Computed values

TaNb3N5 [Cm] by DFT-PBEsol -> average volume per atom 11 Å^3/atom
C12H10N2Te2 [P1], at a pressure of 1.5 GPa by r2SCAN+D3(BJ) -> average volume per atom 11 Å^3/atom
Ba3Mg6Pt3AgAu2 [Fmm2] by SCAN+rVV10 -> average volume per atom 23 Å^3/atom
NdRhIn2 [Cmcm] by SevenNet-l3i5 (machine-learned potential) -> average volume per atom 23 Å^3/atom
Cu5Al2Si [I4/mmm] by DFT-PBEsol -> average volume per atom 12 Å^3/atom
C6H4BrNO2 [P21/c] by r2SCAN+rVV10 -> average volume per atom 11 Å^3/atom; vs expt.: volume 11.79 Å³/atom (150 K, diffraction)
La4GeSe2S [Imma] by r2SCAN+rVV10 -> average volume per atom 28 Å^3/atom
AgBSe2 [P-1] by r2SCAN+rVV10 -> average volume per atom 23 Å^3/atom
Rb2SnCl6 [Fm-3m] by r2SCAN+rVV10 -> average volume per atom 28 Å^3/atom; vs expt.: volume 28.94 Å³/atom (diffraction)
SrNiIn [Pnma] by DFT-r2SCAN -> average volume per atom 23 Å^3/atom
SrCeTcN4 [P21/m] by DFT-r2SCAN -> average volume per atom 17 Å^3/atom
2H-AlN by r2SCAN+rVV10 -> average volume per atom 10 Å^3/atom; vs expt.: volume 10.43 Å³/atom (diffraction)
Sn2Ge3Se2S3 [Cm] by DFT (LDA) -> average volume per atom 22 Å^3/atom
PbB4S7 [Pmn21] by DFT-r2SCAN -> average volume per atom 16 Å^3/atom
ZrTi2Bi [Cmcm] by DFT-r2SCAN -> average volume per atom 20 Å^3/atom
Co2RhNi3Mg6 [Immm] by SevenNet-l3i5 (machine-learned potential) -> average volume per atom 14 Å^3/atom
sulvanite-type Cu3VTe4 [P-43m] by DFT-PBEsol -> average volume per atom 24 Å^3/atom
Ba7Cu3Nb4O21 [R3] by DFT-r2SCAN -> average volume per atom 13 Å^3/atom
CsNiI3 [P63/mmc] by r2SCAN+U+rVV10 -> average volume per atom 37 Å^3/atom; vs expt.: volume 36.41 Å³/atom (100 K, diffraction)
B2PSb [P-4m2] by DFT (LDA) -> average volume per atom 14 Å^3/atom
Ge4Mo3N9 [R3m] by DFT-r2SCAN -> average volume per atom 11 Å^3/atom
Ba2La7As3Se6 [I4/mmm] by DFT-r2SCAN -> average volume per atom 30 Å^3/atom
Hf3Pd7 [C2/m] by DFT-r2SCAN -> average volume per atom 16 Å^3/atom
Ge5C3 [Cm], +2% biaxial strain in the (001) plane by DFT-PBEsol -> average volume per atom 15 Å^3/atom